formula & symmetry & functional & theoretical least direct gap [eV] & experimental value \\
\hline
Sr5Nb4O15 & P-3c1 & r²SCAN0 & 5.60 & optical gap = 4.04 eV (at an unstated temperature, from the onset of diffuse reflectance, on a powder) \\